First-principles data

Q: What does DFT (PBEsol) give for α-Zn₃P₂?
A: The volume is 18 Å³/atom.
In the lab, Zn3P2 (P42/nmc) shows a volume of 18.59 Å³/atom (diffraction).

Q: What does r2SCAN meta-GGA give for monoclinic Lu₂ZrF₁₀ [C2/m]?
A: The volume is 18 Å³/atom.

Q: What does r2SCAN meta-GGA give for cubic NaBF₄ [F4̄3m]?
A: The volume is 14 Å³/atom.
When NaBF4 (Cmcm) is measured, the volume is 12.11 Å³/atom (diffraction).

Q: What does r2SCAN+rVV10 give for orthorhombic GeO₂ [Pnma]?
A: The density is 5.81 g/cm³, the energy above competing phases is 75 meV/atom and the cohesive energy is 5.08 eV/atom.
Experimentally, GeO2 (amorphous) has a density of 3.667 g/cm³. Experimentally, GeO2 (phase not stated) has a cohesive energy of 5.01 eV per atom (heats of formation).

Task: estimate the DFT (PBE) result for Hf5CuAu4 [P4/n].
Answer: formation energy -0.5 eV/atom

Task: estimate the HSE06@PBE result for w-BN [P6₃mc] (4 GPa).
Answer: computed smallest direct gap 10.04 eV
Experiment gives BN (hexagonal (layered), P63/mmc) a smallest direct gap of 6.42 eV (film, 300 K, photocurrent excitation spectroscopy).

Task: estimate the r2SCAN+rVV10 result for the (100) facet of cubic NaPt₃B [Pm3̄m].
Answer: surface energy 1.6 J/m2

Q: What does PBE+D3 give for GaAlSb2 [P-4m2] (+1.2% biaxial strain in the (001) plane)?
A: The computed smallest direct gap is 0.323 eV.

Task: estimate the r2SCAN+U fit to orders, Monte Carlo result for tetragonal Tl₂NiMnCl₆ [P4/mmm].
Answer: Néel temperature by the fit to orders 228 K

Q: What does HSE06 hybrid DFT give for cubic KVF₃ [Pm3̄m] (lattice fixed to that of KMgF₃)?
A: The largest spin moment on one atom is 2.701 μB.

Q: What does DFT-LDA give for Cd substituting for Cu in Cu2TlTe2 [I4/mmm] (1 in 10)?
A: The density of states within about 0.4 eV of the Fermi level is 0.364 states/eV per atom.

Task: estimate the r2SCAN+U result for monoclinic CuMoF₈ [P2₁].
Answer: density 3.54 g/cm³ and energy above competing phases 35 meV/atom

Task: estimate the HSE06 hybrid DFT result for trigonal TiSiC₂ [P3m1] (+0.5% uniaxial deformation along [0001]).
Answer: computed band gap 1.7 eV

Task: estimate the DFT (PBEsol) result for B2 ZrRu [Pm-3m].
Answer: density of states within about 0.2 eV of the Fermi level 0.307 states/eV per atom, mean Fermi velocity 6.941 10⁵ m/s, shear modulus (Hill average) 85.22 GPa, Young's modulus (Hill average) 223.8 GPa, elastic constant C11 357.2 GPa and elastic constant C12 120.6 GPa

Q: What does DFT (PBEsol) give for cubic Tl₂SiF₆ [Fm3̄m]?
A: The volume is 16 Å³/atom.

Q: What does r2SCAN with spin-orbit coupling give for orthorhombic Li₂BaPb [Pmmn]?
A: The inversion energy by r2SCAN (negative if inverted) is 0.45 eV.